Calculated properties

We ran r2SCAN on hafnium copper silicide (HfCuSi$_2$) (#129) and found that its convex hull distance ΔE$_{hull}$ is 8 meV per atom, its cohesive energy is 5.37 eV per atom, its DOS at E$_F$ is 0.34 per eV per atom, its unrenormalised electronic heat capacity coefficient is 3.24 mJ/(mol K²), its D$_{calc}$ is 8.22 g/cm³ and its formation energy with SOC is -0.474 eV per atom.
We ran PET-OMAD-S (machine-learned potential) on titanium iridium rhodium antimonide (Ti$_4$Ir$_3$RhSb$_4$) (#215) and found that its mean linear thermal expansivity at 300 K is 3.760 ppm/K, its macroscopic Grüneisen parameter at 300 K is 0.844, its heat capacity at constant pressure (300 K) is 281.5 J/(mol K) and its entropy at 298.15 K is 392.5 J/(mol K).
When strontium iridium indium nitride (Sr$_2$IrInN) (#123) is calculated with r2SCAN, the convex hull distance ΔE$_{hull}$ is 84 meV per atom, the cohesive energy is 4.16 eV per atom, the DOS at E$_F$ is 0.59 per eV per atom, the unrenormalised electronic heat capacity coefficient is 7.00 mJ/(mol K²), the D$_{calc}$ is 7.02 g/cm³ and the formation energy with SOC is -0.575 eV per atom.
When RuSe2 (Pa-3) is measured, the heat capacity is 17.265 cal/(mol K) (298 K). When RuSe2 (Pa-3) is calculated with r2SCAN, the constant-volume heat capacity at 50 K is 10.5 J/(mol K), the constant-volume heat capacity at 100 K is 38.4 J/(mol K), the constant-volume heat capacity at 200 K is 62.1 J/(mol K), the constant-volume heat capacity at 298 K is 68.7 J/(mol K), the constant-volume heat capacity at 600 K is 73.2 J/(mol K) and the constant-volume heat capacity at 1000 K is 74.1 J/(mol K).
When intermetallic ScZrAl$_2$ (#51) is calculated with r2SCAN, the convex hull distance ΔE$_{hull}$ is 36 meV per atom, the cohesive energy is 4.70 eV per atom, the DOS at E$_F$ is 0.60 per eV per atom, the unrenormalised electronic heat capacity coefficient is 5.68 mJ/(mol K²) and the D$_{calc}$ is 4.08 g/cm³.
We ran r²SCAN, quasi-harmonic to first order, at constant pressure, with the electrons' part, if any on calcium zinc nitride (CaZn$_2$N$_2$) (#164) and found that its C$_P$ (r²SCAN, T = 300 K) is 106.0 J/(mol K).
When intermetallic MgRh$_2$Al$_2$ (#127) is calculated with r2SCAN, the convex hull distance ΔE$_{hull}$ is 69 meV per atom, the cohesive energy is 4.82 eV per atom, the DOS at E$_F$ is 0.29 per eV per atom, the unrenormalised electronic heat capacity coefficient is 3.40 mJ/(mol K²) and the D$_{calc}$ is 6.40 g/cm³.
We ran PBEsol+DMFT on lead rhodium oxide (PbRhO$_3$) (#194) (lattice fixed to that of BaRhO$_3$) and found that its electronic heat capacity coefficient is 11.435 mJ/(mol K²).
When La2Au3Sn6 (La2Zn3Ge6 type, Cmcm) is measured, the Sommerfeld coefficient is 1.18 mJ/(mol K²) (polycrystal, from C/T fit at 0.4-4 K, specific heat). When intermetallic La$_2$Au$_3$Sn$_6$ (#107) is calculated with r2SCAN, the convex hull distance ΔE$_{hull}$ is 40 meV per atom, the cohesive energy is 3.96 eV per atom, the DOS at E$_F$ is 0.42 per eV per atom, the unrenormalised electronic heat capacity coefficient is 11.0 mJ/(mol K²), the D$_{calc}$ is 9.19 g/cm³ and the formation energy with SOC is -0.541 eV per atom.
We ran PBEsol+DMFT on NbV2Ga2 (C2/m) and found that its electronic heat capacity coefficient is 7.270 mJ/(mol K²).
We ran r2SCAN on intermetallic LaCr$_4$Al$_8$ (#139) and found that its convex hull distance ΔE$_{hull}$ is 9 meV per atom, its cohesive energy is 3.88 eV per atom, its DOS at E$_F$ is 0.27 per eV per atom, its unrenormalised electronic heat capacity coefficient is 8.2 mJ/(mol K²) and its D$_{calc}$ is 4.27 g/cm³.
When Sn$_5$TeSe$_4$ (#12) is calculated with r²SCAN+rVV10, the convex hull distance ΔE$_{hull}$ is 40 meV per atom, the cohesive energy is 3.46 eV per atom, the DOS at E$_F$ is 0.006 per eV per atom, the unrenormalised electronic heat capacity coefficient is 0.13 mJ/(mol K²), the D$_{calc}$ is 6.21 g/cm³ and the formation energy with SOC is -0.388 eV per atom.
When intermetallic Ti$_6$GaSn$_2$ (#189) is calculated with r2SCAN, the convex hull distance ΔE$_{hull}$ is 52 meV per atom, the cohesive energy is 4.54 eV per atom, the DOS at E$_F$ is 0.70 per eV per atom, the unrenormalised electronic heat capacity coefficient is 14.85 mJ/(mol K²), the D$_{calc}$ is 6.02 g/cm³ and the formation energy with SOC is -0.375 eV per atom.
When intermetallic Sr$_2$RhAl (#160) is calculated with r²SCAN+rVV10, the convex hull distance ΔE$_{hull}$ is 143 meV per atom, the cohesive energy is 3.80 eV per atom, the DOS at E$_F$ is 0.66 per eV per atom, the unrenormalised electronic heat capacity coefficient is 6.28 mJ/(mol K²) and the D$_{calc}$ is 3.87 g/cm³.
When indium zirconium fluoride (InZr$_3$F$_{15}$) (#167) is calculated with r2SCAN, the 50 K vibrational entropy is 27 J/(mol K), the 100 K vibrational entropy is 103 J/(mol K), the 200 K vibrational entropy is 276 J/(mol K), the 298 K vibrational entropy is 420 J/(mol K), the 600 K vibrational entropy is 718 J/(mol K) and the 1000 K vibrational entropy is 954 J/(mol K).
In experiments on CaCrO4 (I41/amd) at ambient pressure, the linear thermal expansion coefficient is 20.6 10⁻⁶/K (powder, along c, 298 to 848 K, variable-temperature X-ray diffraction) and the standard entropy is 134 J/(mol K) (single crystal, 298 K). When calcium chromium oxide (CaCrO$_4$) (#141) (2.5 GPa) is calculated with PBEsol, the min. optical phonon freq. at Γ (imag. as negative) is 28.69 cm⁻¹, the mean linear thermal expansivity at 300 K is 5.123 ppm/K, the macroscopic Grüneisen parameter at 300 K is 0.609, the heat capacity at constant pressure (300 K) is 109.62 J/(mol K) and the entropy at 298.15 K is 119.10 J/(mol K).